{"formula": "Sc2Ti2CSb2", "sg": "I4/mmm", "xc": "r2SCAN", "G [GPa]": 53.8, "modulus of elasticity in tension [GPa]": 135, "Poisson coefficient": 0.26, "ρ [g/cm³]": 5.58, "B [GPa]": 93.4, "elastic anisotropy index Aᵁ": 0.55}
{"formula": "Ag4SnBi", "sg": "F-43m", "case": "neutral missing Ag atom, relative to the pure elements, supercell of 24 atoms", "xc": "PBEsol", "E_f [eV]": 0.66}
{"formula": "1T-SnSeS", "case": "missing Sn atom", "xc": "r2SCAN+rVV10 with HSE06 band edges", "unpaired electron number in the q = +4 state": 0.00, "unpaired electron number in the q = +2 state": 0.00, "unpaired electron number in the q = +1 state": 1, "unpaired electron number in the q = 0 state": 0.00}
{"formula": "TiSnSe4", "sg": "C2/m", "xc": "r2SCAN+rVV10", "bulk modulus B [GPa]": 34}
{"formula": "NbPt2", "sg": "Immm", "xc": "PBEsol", "ρ [g/cm³]": 17.20, "average nearest-neighbor distance [Å]": 2.785, "cell length a [Å]": 2.791, "b [Å]": 3.951, "c-axis lattice parameter [Å]": 8.457, "⟨dNN⟩ (Pt site, 12-fold coordination) [Å]": 2.803, "measured": "a = 2.801, b = 3.951, c = 8.459 Å (diffraction, on the paper's own axes)"}
{"formula": "β-MgMoO4", "sg": "C2/m", "xc": "r2SCAN", "volume per atom [Å^3/atom]": 13.4, "measured": "volume 13.23 Å³/atom (293 K, diffraction)"}
{"formula": "Au2HfAl", "sg": "P63/mmc", "xc": "r2SCAN", "average interband ε₂ between 800 and 2500 nm": 20}
{"formula": "CsNaSb", "sg": "I4/mmm", "case": "(100) surface plane, slab thickness = 5.5 Å", "xc": "r2SCAN", "electron work function [eV]": 1.54}
{"formula": "CuSbTe", "sg": "C2/m", "xc": "r2SCAN+rVV10", "formation enthalpy [eV atom⁻¹]": 0.03}
{"formula": "K3Nb2AsSe11", "sg": "Cc", "xc": "r2SCAN+rVV10", "me* (DOS) [m0]": 2.9, "effective density of states in the conduction band at 300 K [per cm³]": 1.3e+20, "energy offset of the second conduction band from the first [eV]": 0.00, "effective hole mass [m0]": 6.9, "mh* (DOS) [m0]": 9.7, "effective density of states for holes at T = 300 K [per cm³]": 7.5e+20}
{"formula": "Zn2TiO4", "sg": "Fd-3m", "case": "negative charge carriers (e⁻)", "xc": "r2SCAN + SOC", "(S²σ/τ)_max at T = 300 K [×10¹⁰ W/(m K² s)]": 33, "(S²σ/τ)_max at T = 600 K [×10¹⁰ W/(m K² s)]": 38, "(S²σ/τ)_max at T = 900 K [×10¹⁰ W/(m K² s)]": 37}
{"formula": "TcAlSi", "sg": "P4/nmm", "case": "(110) surface plane", "xc": "r2SCAN", "E_surf [J/m2]": 2.21}